MgBi2S4 in C2/m, No. 12 by r²SCAN -> mean Bader effective charge QB of Bi 1.36 e, mean Bader effective charge QB of Mg 1.70 e, mean Bader effective charge QB of S -1.11 e
Al3GaAs4 in P-43m, No. 215 by r²SCAN -> mean Ga on-site force constant 148 N/m, mean Al on-site force constant 162 N/m, mean As on-site force constant 178 N/m
bcc bismuth by r²SCAN -> formation enthalpy 0.23 eV atom⁻¹
EuTiB2O6 in R-3, No. 148 by r²SCAN -> effective mass of electrons in the (001) plane 3.8 mₑ, me* along c 3.1 mₑ
SrHOCl in P63mc, No. 186 by r2SCAN+D3(BJ) -> calculated direct band gap 5.787 eV
CuYTe2 in P3m1, No. 156, Ni-for-Cu substitution, growth conditions most conducive to defect formation by r2SCAN+rVV10 with HSE06 band edges (remark: further charges may be stable) -> formation energy (EF = Eg/2) 0.62 eV
InAu12Pd3 in P4/mmm, No. 123 by r²SCAN -> volume per atom 17.2 Å^3/atom
potassium manganese fluoride (KMnF3) in Pnma, No. 62 by r2SCAN+U -> Neel temperature 79 K, TMF 112 K, θCW -120 K, magnon band width 12 meV, largest spin-wave velocity 4.3 km s⁻¹ [expt.: Néel temperature 88 K; KMnF3 (Pm-3m): Curie-Weiss temperature -158 K (single crystal, Curie-Weiss fit above 200 K, magnetic susceptibility)]
IrVSe4 in Cm by r2SCAN+rVV10 -> EFG tensor eigenvalue Vzz for V -6.27 ×10²¹ V/m², EFG asymmetry parameter η at the V site 0.53, unsigned quadrupole coupling constant (QCC) of V 7.88 MHz, position of the highest-frequency peak in the vanadium NQR spectrum 1.64 MHz
Ba2SiSe4 in P21/m, No. 11, Al-for-Si substitution by HSE (remark: further charges may be stable) -> (+1/0) thermodynamic transition level above the valence band edge 0.38 eV, (+1/0) thermodynamic transition level below the conduction band edge 2.87 eV, (0/-1) thermodynamic transition level above the valence band edge 0.61 eV, (0/-1) thermodynamic transition level below the conduction band edge 2.64 eV
ε-iron monosilicide, under biaxial strain of +2% in the (001) plane by r²SCAN (remark: without LO-TO splitting) -> highest optical phonon frequency at Γ 476 cm^-1 [expt.: unstrained FeSi (cubic B20, P213): highest zone-centre phonon 454 cm⁻¹ (single crystal, 4 K, far-infrared reflectivity)]
VSn2/Ge(110) stack by r²SCAN -> interfacial energy σ 0.81 J/m^2
GaCdBO4 in Pnma, No. 62 by HSE -> volume per atom 10.4 Å^3/atom
Au3GeBi2 in Imm2, No. 44 by r²SCAN -> L* 88, CIELAB a* (+ red, − green) -1, b* value 1, C* (CIELAB color) 1
NiOsSc2 in P4/mmm, No. 123 by GGA-PBEsol (remark: doubtful) -> average DOS within approximately ±0.2 eV of the Fermi level 0.354 states/eV per atom
La3AsS6 in Cmc21, holes by r2SCAN with spin–orbit coupling -> thermopower at 600 K for a doping level of 1e+18 cm⁻³ 688 uV/K, thermopower at 600 K for a doping level of 1e+19 cm⁻³ 489 uV/K, thermopower at 600 K for a doping level of 1e+20 cm⁻³ 292 uV/K, thermopower at 600 K for a doping level of 1e+21 cm⁻³ 101 uV/K
PbLa3Mo6O24 in P1 by r²SCAN -> optical dielectric constant calculated with r2SCAN 4.10
Pt2YSc in Amm2, No. 38 by r²SCAN -> volume per atom 20.4 Å^3/atom
Rh2ZnTe4 in Fd-3m, No. 227 by r2SCAN with spin–orbit coupling -> r2SCAN band gap with spin-orbit coupling 0.00 eV
Fm-3m Pd(100) on Pnma AlO2H(100) by r2SCAN+rVV10 (remark: this method failed a lab check: work of separation) -> work of separation W_sep 0.661 J/m^2
ThCu2Ba2Te5 in C2/m, No. 12 by r2SCAN+rVV10 -> mean Bader effective charge QB of Ba 1.40 e, mean Bader effective charge QB of Cu 0.16 e, mean Bader effective charge QB of Th 2.00 e, mean Bader effective charge QB of Te -1.03 e
Ga4Ag5 in I4/mmm, No. 139 by r²SCAN -> imaginary part of the interband dielectric function at 3 eV 5.8, imaginary part of the interband dielectric function at 5 eV 2.9
Ir3Cs8O8 in C2/m, No. 12 by r2SCAN+rVV10 -> net magnetization 0.05 Bohr magnetons per atom
Pt4Pd2Y2P in I4/mmm, No. 139 by r²SCAN -> ρλ product along the least favorable axis 40.9 ×10⁻¹⁶ Ω m²
Bi4Ba10O3 in I4/mmm, No. 139, Pb-for-Bi substitution (9-fold site), 1/8 substitution by vdW-DF3-opt2 -> average DOS within approximately ±0.4 eV of the Fermi level 0.468 states/eV per atom
gamma-tin nitride, at 300 kelvin by r²SCAN -> lattice heat conductivity 43 W/m·K, kL (no isotope scattering) 46 W/m·K, polycrystalline lattice thermal conductivity (100 nm grain size) 13 W/m·K, phononic thermal diffusivity 19 mm²/s, constant-volume heat capacity 2.32 MJ/(m³ K), anharmonic phonon linewidth as a percentage of phonon frequency (weighted by heat capacity) 0.69
SrZrN2(10-14) [R-3m] on a GeO2(10-11) [P3121] substrate by r2SCAN+rVV10 -> shortest nearest-neighbor distance across the interface 1.80 Å
SrYO in P-1, neutral Sr vacancy (12-fold site), 36-atom cell by MS1 -> average DOS within approximately ±0.4 eV of the Fermi level 0.666 states/eV per atom
GaNaK2O3 in Cmme, No. 67 by r²SCAN -> 11 component of the elastic stiffness tensor in Voigt notation 120 GPa, 12 component of the elastic stiffness tensor in Voigt notation 30.3 GPa, 13 component of the elastic stiffness tensor in Voigt notation 49.9 GPa, 22 component of the elastic stiffness tensor in Voigt notation 99.4 GPa, 23 component of the elastic stiffness tensor in Voigt notation 36.7 GPa, 33 component of the elastic stiffness tensor in Voigt notation 117 GPa
WAs2 in C2/m by DFT-LDA -> average DOS within approximately ±0.2 eV of the Fermi level 0.397 states/eV per atom
Na2S5(011) [Pnma] on a Si(100) [Fd-3m] substrate by r2SCAN+rVV10 -> work of separation W_sep 1.43 J/m^2, shortest nearest-neighbor distance across the interface 2.06 Å, interfacial dipole -0.312 eV
amorphous GeTeS (atomic ratio Ge:Te:S = 31:29:40) by r2SCAN with HSE06's shift (remark: a learned potential made the glass; this method failed a lab check: Tauc gap, between like materials) -> calculated Tauc gap 0.893 eV